Computed values

r2SCAN with HSE06 band edges run on CaBi2O4 [C2/m, #12], F_O, Wyck. 4i, x/a = 0.37, y/b = 0, z/c = 0.04 (remark: further charges may be stable) finished: unpaired electrons (charge +1) = 0.00, unpaired electrons (charge 0) = 1
r2SCAN+rVV10 run on Im-3m Li (100) on P4/mmm MnPt (110), lattice match 4 finished: work of separation = 2.57 J/m², shortest distance across = 2.59 Å, contact potential = -1.54 eV
r2SCAN+SOC run on ZnSnSbP [Cc, #9], electron transport (remark: The undoped crystal's own electrons and holes change the coefficient by 10 μV/K or more up to 10¹⁸ per cm³ at 900 K, and the second set's often at heavier doping and lower temperature too. Those values hang on the gap, and on giving electrons and holes the same relaxation time. r2SCAN usually makes a gap too narrow. HSE06 gives these bands a gap of 0.91 eV) finished: Seebeck coefficient at 600 K (doping 1e+18 per cm³) = -461 μV/K, Seebeck coefficient at 600 K (doping 1e+19 per cm³) = -287 μV/K, Seebeck coefficient at 600 K (doping 1e+20 per cm³) = -161 μV/K, Seebeck coefficient at 600 K (doping 1e+21 per cm³) = -78 μV/K
r2SCAN+rVV10 run on Sr2YSe3 [P-3m1, #164] finished: electrons per atom (filled shells, Y 4d) = 2.1, electrons per atom (filled shells, Se 4p) = 5.1, band centre from the Fermi level (filled shells, Se 4p) = -4.40 eV
DFT (r2SCAN) run on ordered Hg0.5Zn0.5S [Pmn21, #31] finished: electron Frohlich coupling = 0.547, electron polaron binding = 15 meV, electron polaron mass = 0.13 m_e, hole Frohlich coupling = 1.27, hole polaron binding = 36 meV
DFT (r2SCAN) run on Pt2PdIn [I-4m2, #119] finished: interband ε2 (0.5 eV) = 42, interband ε2 (0.75 eV) = 33, interband ε2 (1 eV) = 27, interband ε2 (1.25 eV) = 30, interband ε2 (1.5 eV) = 34, interband ε2 (2 eV) = 22
r2SCAN with HSE06 band edges run on Ba3ZnNb2O9 [P-3m1], Co on Zn's site (remark: further charges may be stable) finished: transition level above valence band (+3/+2) = 1.16 eV, transition level below conduction band (+3/+2) = 3.19 eV, transition level above valence band (+2/+1) = 1.36 eV, transition level below conduction band (+2/+1) = 3.00 eV, transition level above valence band (+1/0) = 1.98 eV, transition level below conduction band (+1/0) = 2.38 eV
r2SCAN+D3(BJ) run on AgGaTeS [I212121] (remark: doubtful: it includes the strain energy of another functional's geometry) finished: energy of mixing from AgGaS2 and AgGaTe2 in the I-42d structure = 33.37 meV/atom
PET-OMat-S (machine-learned potential) run on Ag4SrAs2 [R-3m] finished: volume = 21.4 Å³/atom
MS-B86bl run on L12 VIr3 finished: volume = 13.6 Å³/atom; vs measured: volume 13.83 Å³/atom (diffraction)
r2SCAN+rVV10 run on AgCuTiTe3 [C2/m, #12] finished: electron mass (along b) = 0.57 m_e, electron mass (at 8° from [101]) = 1.4 m_e, electron mass (at 23° from c) = 3.6 m_e
r2SCAN+SOC run on ScSbO4 [Cmmm, #65], p-type transport finished: Seebeck coefficient at 900 K (doping 1e+18 per cm³) = 717 μV/K, Seebeck coefficient at 900 K (doping 1e+19 per cm³) = 519 μV/K, Seebeck coefficient at 900 K (doping 1e+20 per cm³) = 323 μV/K, Seebeck coefficient at 900 K (doping 1e+21 per cm³) = 150 μV/K
r2SCAN+rVV10 run on Cs3Ag3Sb2 [R-3m] finished: gap slope with pressure = -83.7 meV/GPa, calculated gap slope with log volume = 1.66 eV, calculated least direct gap slope with log volume = 0.09 eV, hydrostatic bulk modulus = 19.8 GPa
r2SCAN+rVV10 run on La8GeSb3Te4 [R-3m, #166] finished: states at the Fermi level = 0.42 per eV per atom
DFT-PBEsol run on W2P3 [C2/m, #12] finished: density of states within about 0.2 eV of the Fermi level = 0.329 states/eV per atom, shear modulus (Hill average) = 112.7 GPa, Young's modulus (Hill average) = 274.0 GPa, Poisson's ratio (Hill average) = 0.215, longitudinal speed of sound in a polycrystal = 5.543 km/s, transverse speed of sound in a polycrystal = 3.339 km/s
DFT (r2SCAN) run on EuMn2As2 [P-3m1, #164] finished: quadrupole coupling size (Mn) = 11.6 MHz, highest NQR line (Mn) = 3.48 MHz, field gradient Vzz (As) = -1.27 ×10²¹ V/m², field gradient's asymmetry (As) = 0.00, quadrupole coupling size (As) = 9.54 MHz, highest NQR line (As) = 4.77 MHz
DFT (r2SCAN) run on MnNbVSe4 [Cm, #8], (100)-oriented surface, terminated by a half layer of Mn, with Se, Se and Nb beneath finished: work function = 3.69 eV
PBE0 run on indium gallium zinc oxide [P2/m, #10], N_O–Al_Zn center, ordered alloy phase (remark: Al_Zn–N_O(+5) has rearranged away from the named sites; Al_Zn–N_O(+5) may not be converged; the host may rearrange around Al_Zn–N_O(+5); N_O(+4) may not be converged) finished: binding energy (positive if they attract) (Al_Zn(+1) + N_O(+4) → Al_Zn–N_O(+5)) = -1.95 eV
DFT (r2SCAN) run on barium monogermanide [Cmcm, #63], (001)-oriented surface, terminated by a half layer of BaGe, with BaGe beneath finished: work function = 2.49 eV
DFT (r2SCAN) run on mercuric molybdate [C2/c, #15], neutral V_Hg, 24-atom supercell, referenced to the pure elements finished: defect formation energy = 3.94 eV
DFT (r2SCAN) run on MnHfO3 [R-3, #148] finished: bulk modulus = 161 GPa
DFT (r2SCAN) run on ScCo4Si2 [P42/mnm, #136] finished: volume = 12.6 Å³/atom
DFT (r2SCAN) run on Co2Pt7 [Fmmm] finished: bulk modulus = 243 GPa
r2SCAN with HSE06 band edges run on aragonite calcium carbonate [Pnma, #62], F_O, 4c site (0.1, 0.25, 0.58), most favorable growth conditions for this defect (remark: further charges may be stable) finished: formation energy with Fermi level in mid gap = 2.24 eV
DFT (r2SCAN) run on B20 iron monosilicide finished: zero point swelling = 0.64 % of volume, volume at 300 K = 11.09 Å³/atom, density at 300 K = 6.28 g/cm³, static bulk modulus = 192 GPa, bulk modulus at 0 K = 187 GPa, bulk modulus at 300 K = 184 GPa; vs measured: density 6.1 g/cm³ (cubic, 298 K), bulk modulus 173 GPa (B20, ultrasonic spectroscopy)
DFT (r2SCAN) run on Ba2Ir2ZnSn3 [Cm, #8] finished: interband ε2 (0.5 eV) = 69, interband ε2 (0.75 eV) = 44, interband ε2 (1 eV) = 25, interband ε2 (1.25 eV) = 22, interband ε2 (1.5 eV) = 16, interband ε2 (2 eV) = 10
r2SCAN+rVV10 run on ordered Pb2CdO2Br0.5Cl1.5 [P1, #1], (010)-plane biaxial strain: +1.5%, cell clamped out of plane finished: calculated band gap = 2.67 eV
DFT (r2SCAN) run on bismuth sulphate [C2/c, #15], (100)-oriented surface, O-terminated, with O beneath finished: filled surface states above valence top = 0.24 eV, tensile surface stress averaged over directions = 0.5 N/m
r2SCAN+rVV10 run on NaCl-type plutonium monoarsenide finished: colour CIELAB (L*) = 66, colour CIELAB (a*) = -2, colour CIELAB (b*) = 1, colour CIELAB (C*) = 3
r2SCAN+SOC run on strontium hydroxide bromide [C2/m, #12] finished: r2SCAN gap with the coupling = 4.99 eV
r2SCAN+U run on LiSr3FeO6 [R-3c, #167] finished: energy of formation = -2.47 eV/atom
hybrid DFT (HSE06) run on Cr2S3 [R-3c] finished: calculated smallest direct gap = 1.106 eV, largest spin moment on one atom = 2.835 μB; vs measured: Cr2S3 (R-3): band gap 0.98 eV (powder, UV-Vis absorption); Cr2S3 (β, R-3): ordered moment 1.36 μB (for Cr, 4.2 K, Cr II site)